tetragonal Zr2N in P42/mnm, No. 136
functional: HSE06
remark: without LO-TO splitting
top zone-centre optical mode: 556 cm-1

GaAs (gallium monoarsenide)
functional: r2SCAN+rVV10
average volume per atom: 22 Å3/atom
observed: volume 22.59 Å³/atom (diffraction)

triclinic C15H13N3O5SZn in P-1, No. 2
functional: r2SCAN+rVV10
electric field gradient (EFG) V_zz at zinc nuclei: 4.06 ×10²¹ V/m²
Zn-site field-gradient asymmetry parameter: 0.84
magnitude of the Zn quadrupole coupling constant: 12.0 MHz
highest-frequency Zn NQR line: 3.25 MHz
electric field gradient (EFG) V_zz at sulfur nuclei: -3.15 ×10²¹ V/m²
S-site field-gradient asymmetry parameter: 0.93

tetragonal La5Au in P4/mmm, No. 123, (110) face, d_slab = 10.5 Å
functional: r2SCAN
calculated E_g: 0.0 eV